[DFT-LDA] TlPS2Se2 in P1: effective mass of electrons = 0.16 m_e
[DFT (r2SCAN)] lanthanum nickel carbide (LaNiC2) in Amm2 (remark: metallic, and in good metals electrons carry most of the heat): κ_el at 300 K from the Wiedemann–Franz relation = 9.2 W/m-K, K/G = 1.70, longitudinal elastic wave velocity (v_l) = 6.16 km s⁻¹, transverse wave speed c_T = 3.53 km s⁻¹, v_m = 3.92 km s⁻¹, T_D = 486 K, minimal lattice thermal conductivity (k_min) = 1.3 W/m-K [lab value: Debye temperature 450 K (orthorhombic Amm2, ceramic, calorimetric, specific heat)]
[DFT (r2SCAN)] LaZrIr2Al in I-4m2: CIELAB lightness L* = 75, color coordinate a* = -1, b* value = 0.00, CIELAB chroma C* = 1
[DFT (PBEsol)] CaSn2Bi2(0001) in R-3m, 8.9-Å-thick slab: E_vac − E_VBM = 3.88 eV